Simulation summary

rock-salt hafnium monoboride | DFT (PBEsol) | N(E) within ~0.2 eV of E<sub>F</sub>: 0.539 states/eV per atom | average v<sub>F</sub>: 6.865 10⁵ m/s | Hill-averaged shear modulus G<sub>H</sub>: 92.09 GPa | VRH-averaged elastic modulus E: 236.5 GPa | elastic constant C<sub>11</sub>: 423.7 GPa | elastic constant C<sub>12</sub>: 61.72 GPa
LaAlSi (P-6m2, hexagonal) | DFT (PBEsol) (remark: doubtful) | N(E) within ~0.2 eV of E<sub>F</sub>: 0.216 states/eV per atom | c-axis Drude plasma frequency: 1.769 eV; vs experiment: LaAlSi (I41md): plasma energy = 1.49 eV (single crystal, 295 K, infrared reflectivity)
α-Zr (P63/mmc), at 1.5 GPa | DFT (r2SCAN) | N(E) within ~0.2 eV of E<sub>F</sub>: 0.826 states/eV per atom | average v<sub>F</sub>: 3.833 10⁵ m/s
zirconium monosulfide (ZrS) (P4/nmm, tetragonal), +6.75% shear strain between [100] and [001] | AM05 | N(E) within ~0.2 eV of E<sub>F</sub>: 0.649 states/eV per atom | strain energy per atom: 8.725 meV/atom | shear stress component: 2.508 GPa
zirconium(IV) telluride (ZrTe<sub>2</sub>), 2D sheet | DFT (r2SCAN) | N(E) within ~0.2 eV of E<sub>F</sub>: 0.285 states/eV per atom
VNb<sub>2</sub>CN<sub>2</sub> (I4/mmm, tetragonal) | DFT (PBEsol) | N(E) within ~0.2 eV of E<sub>F</sub>: 0.589 states/eV per atom | Hill-averaged shear modulus G<sub>H</sub>: 162.8 GPa | VRH-averaged elastic modulus E: 403.6 GPa | elastic constant C<sub>11</sub>: 556.3 GPa | elastic constant C<sub>12</sub>: 287.9 GPa | elastic constant C<sub>13</sub>: 88.90 GPa
WTiN (Pmn2<sub>1</sub>, orthorhombic) | AM05+SOC | N(E) within ~0.2 eV of E<sub>F</sub>: 0.497 states/eV per atom
TaRhCoAl (P4mm, tetragonal) | DFT (r2SCAN) | N(E) within ~0.2 eV of E<sub>F</sub>: 0.590 states/eV per atom | average v<sub>F</sub>: 4.552 10⁵ m/s
digallium triselenide (Ga<sub>2</sub>Se<sub>3</sub>) (R-3c, rhombohedral) | PBE+D3 (remark: doubtful) | N(E) within ~0.2 eV of E<sub>F</sub>: 0.021 states/eV per atom
elemental gallium-I | DFT (PBE) | N(E) within ~0.2 eV of E<sub>F</sub>: 0.217 states/eV per atom | average v<sub>F</sub>: 7.931 10⁵ m/s
In<sub>2</sub>NP (R3m, rhombohedral) | DFT (PBEsol) | N(E) within ~0.2 eV of E<sub>F</sub>: 0.128 states/eV per atom | Hill-averaged shear modulus G<sub>H</sub>: 31.16 GPa | VRH-averaged elastic modulus E: 83.45 GPa | elastic constant C<sub>11</sub>: 130.3 GPa | elastic constant C<sub>12</sub>: 62.77 GPa | elastic constant C<sub>13</sub>: 55.78 GPa
Pd<sub>4</sub>AuAgSn<sub>4</sub> (Pm, monoclinic) | DFT (r2SCAN) | N(E) within ~0.2 eV of E<sub>F</sub>: 0.328 states/eV per atom
Cu<sub>2</sub>ZnO<sub>3</sub> (P-3m1, trigonal) | SCAN | N(E) within ~0.2 eV of E<sub>F</sub>: 0.698 states/eV per atom
CoAgAl3 (P3m1) | DFT (PBE) | N(E) within ~0.2 eV of E<sub>F</sub>: 0.276 states/eV per atom
manganese bismuthide (MnBi) (P6<sub>3</sub>/mmc, hexagonal), +2.4% biaxial strain in the (0001) plane | AM05 | N(E) within ~0.2 eV of E<sub>F</sub>: 0.478 states/eV per atom | average v<sub>F</sub>: 5.253 10⁵ m/s | spin polarization near the Fermi level: 4.41 % | maximum spin magnetic moment on a single atom: 3.507 μ_B | average of the two in-plane principal stresses (tension taken as positive): 2.678 GPa; vs experiment: unstrained MnBi (low-temperature phase, NiAs type, P63/mmc): ordered moment = 4 μB (for Mn, 10 K, neutron diffraction)
LaCu<sub>2</sub> (P6/mmm, hexagonal) | DFT (PBEsol) | N(E) within ~0.2 eV of E<sub>F</sub>: 0.606 states/eV per atom | average v<sub>F</sub>: 5.452 10⁵ m/s | Hill-averaged shear modulus G<sub>H</sub>: 20.15 GPa | VRH-averaged elastic modulus E: 55.54 GPa | elastic constant C<sub>11</sub>: 118.4 GPa | elastic constant C<sub>12</sub>: 86.81 GPa
hexagonal molybdenum monophosphide | vdW-DF | N(E) within ~0.2 eV of E<sub>F</sub>: 0.436 states/eV per atom | average v<sub>F</sub>: 5.632 10⁵ m/s | directionally averaged bare plasma frequency: 5.085 eV | intraband plasma frequency ω<sub>p</sub> (E ∥ ab): 4.784 eV | c-axis Drude plasma frequency: 5.641 eV | orientation-averaged ρλ product: 11.84 10⁻¹⁶ Ω m²
NbTa<sub>2</sub>VC<sub>4</sub> (P4/mmm, tetragonal) | DFT (PBEsol) | N(E) within ~0.2 eV of E<sub>F</sub>: 0.440 states/eV per atom | Hill-averaged shear modulus G<sub>H</sub>: 216.0 GPa | VRH-averaged elastic modulus E: 531.9 GPa | elastic constant C<sub>11</sub>: 713.1 GPa | elastic constant C<sub>12</sub>: 137.7 GPa | elastic constant C<sub>13</sub>: 139.9 GPa
β-tungsten monoboride (Cmcm, orthorhombic) | DFT (r2SCAN) | N(E) within ~0.2 eV of E<sub>F</sub>: 0.373 states/eV per atom | average v<sub>F</sub>: 7.040 10⁵ m/s | directionally averaged bare plasma frequency: 7.477 eV | orientation-averaged ρλ product: 7.151 10⁻¹⁶ Ω m²
nickel disilicide (NiSi<sub>2</sub>) (Fm-3m, cubic), -1.5% uniaxial strain along [001] | DFT (PBE) | N(E) within ~0.2 eV of E<sub>F</sub>: 0.297 states/eV per atom | average v<sub>F</sub>: 6.894 10⁵ m/s | strain energy per atom: 0.560 meV/atom | axial stress under uniaxial loading (tensile positive): -0.938 GPa
ReRu<sub>3</sub> (P6<sub>3</sub>/mmc, hexagonal) | RPBE | N(E) within ~0.2 eV of E<sub>F</sub>: 0.719 states/eV per atom
SrCd2Ga2 (I4/mmm) | WC | N(E) within ~0.2 eV of E<sub>F</sub>: 0.350 states/eV per atom
RuCu<sub>2</sub> (I4/mmm, tetragonal) | PW91 | N(E) within ~0.2 eV of E<sub>F</sub>: 0.805 states/eV per atom | average v<sub>F</sub>: 4.235 10⁵ m/s
NbZrN<sub>2</sub> (P4/nmm, tetragonal), on the lattice of HfZrN2 | DFT (PBE) | N(E) within ~0.2 eV of E<sub>F</sub>: 0.387 states/eV per atom